Simulation summary

Formula; Symmetry; System; Functional; Result; measured
Ba2Ag3Se2Te2; I4/mmm; -; PBEsol; average volume per atom 29 Å3/atom; -
GeAsP; C2; -; r2SCAN+rVV10; "vibrational free energy F_vib at T = 50 K 39 meV per atom; vibrational free energy F_vib at T = 100 K 36 meV per atom; vibrational free energy F_vib at T = 200 K 20 meV per atom; vibrational free energy F_vib at T = 298 K -6 meV per atom; vibrational free energy F_vib at T = 600 K -127 meV per atom; vibrational free energy F_vib at T = 1000 K -347 meV per atom"; -
CuSn2; Fm-3m; -; HISS; computed electronic band gap 0.0 eV; -
GaMg2SbO6; R3; at 600 K; r²SCAN; "percentage ratio of third-order to harmonic forces under classical thermal sampling 20; percentage contribution of four-phonon processes to the scattering of heat-carrying phonons 8; percentage contribution of tunneling to thermal conductivity 10"; -
ordered Ba0.5Ca0.5PtGa2; Amm2; -; r²SCAN; "ωp 3.87 eV; Fermi-surface rms average of vF 5.38 ×10⁵ m/s; λ × ρ0 19.2 ×10⁻¹⁶ Ω m²; lowest plasma frequency ωp 3.58 eV; largest intraband plasma frequency 4.29 eV; ρ0λ along the best axis 15.9 ×10⁻¹⁶ Ω m²"; -
SrLaPd4; F-43m; -; r²SCAN; "shear modulus 30.9 GPa; elastic modulus 84.3 GPa; negative ratio of transverse to axial strain 0.36; ρ 9.00 g/cm³; bulk modulus B 102 GPa; universal anisotropy index A^U 0.60"; -
TlRhLa; P-62m; -; r²SCAN; "EFG tensor eigenvalue Vzz for La 3.54 ×10²¹ V/m²; EFG asymmetry parameter η at the La site 0.42; La quadrupolar coupling magnitude 17.6 MHz; highest La NQR frequency 3.71 MHz; EFG tensor eigenvalue Vzz for Tl 5.08 ×10²¹ V/m²; EFG asymmetry parameter η at the Tl site 0.18"; -
MgCr1.5Ti0.5O4; C2/m; disordered solid solution; r2SCAN+U; "average sphere-integrated spin moment magnitude per Cr atom 2.43 Bohr magnetons; average sphere-integrated spin moment magnitude per Ti atom 0.67 Bohr magnetons"; -
BaAgBiSe3; P21/m; -; r2SCAN+rVV10; "11 component of the elastic stiffness tensor in Voigt notation 48.9 GPa; 12 component of the elastic stiffness tensor in Voigt notation 33.4 GPa; 13 component of the elastic stiffness tensor in Voigt notation 28.6 GPa; 22 component of the elastic stiffness tensor in Voigt notation 88.9 GPa; 23 component of the elastic stiffness tensor in Voigt notation 27.6 GPa; 33 component of the elastic stiffness tensor in Voigt notation 81.1 GPa"; -
Cu10LaBa; Pmmm; -; r²SCAN; "EFG tensor eigenvalue Vzz for Ba 16.1 ×10²¹ V/m²; EFG asymmetry parameter η at the Ba site 0.09; Ba quadrupolar coupling magnitude 91.8 MHz; highest Ba NQR frequency 46.0 MHz; EFG tensor eigenvalue Vzz for La 12.9 ×10²¹ V/m²; EFG asymmetry parameter η at the La site 0.08"; -
Ba3Al4O9; P-1; Cr on Al's site, site 2i at 0.26 0.72 0.43; r2SCAN with HSE06 band edges; spectral width of the emission at T = 300 K (h⁺ capture, initial q = 0) 0.81 eV; -
AlRu2La2; Immm; -; r²SCAN; "average La Bader charge 1.23 e; average Ru Bader charge -1.87 e; average Al Bader charge 1.27 e"; -
wurtzite InN; P63mc; -; r²SCAN; bulk modulus K 140 GPa; bulk modulus = 125 GPa (wurtzite, X-ray diffraction)
C10H7BF2N2O2; P-1; -; r2SCAN+rVV10; average volume per atom 10 Å3/atom; volume = 10.22 Å³/atom (123 K, diffraction)
Ba2C4O4N4; P-1; -; r²SCAN; average volume per atom 14 Å3/atom; volume = 13.70 Å³/atom (293 K, diffraction)
Ba2SrGa2; P-3m1; -; r²SCAN; "partial DOS of Ba 5d states at EF per eV and Ba atom 0.31; partial DOS of Sr 4d states at EF per eV and Sr atom 0.11; partial DOS of Ga 4s states at EF per eV and Ga atom 0.025; partial DOS of Ga 4p states at EF per eV and Ga atom 0.22"; -